compound; space group; experiment; functional; mean field temperature [K]; Curie Weiss temperature [K]; magnon bandwidth [meV]
Ba2MgO6Re; Fm-3m; Curie-Weiss temperature = -14 K; DFT (r2SCAN); 323; 323; 241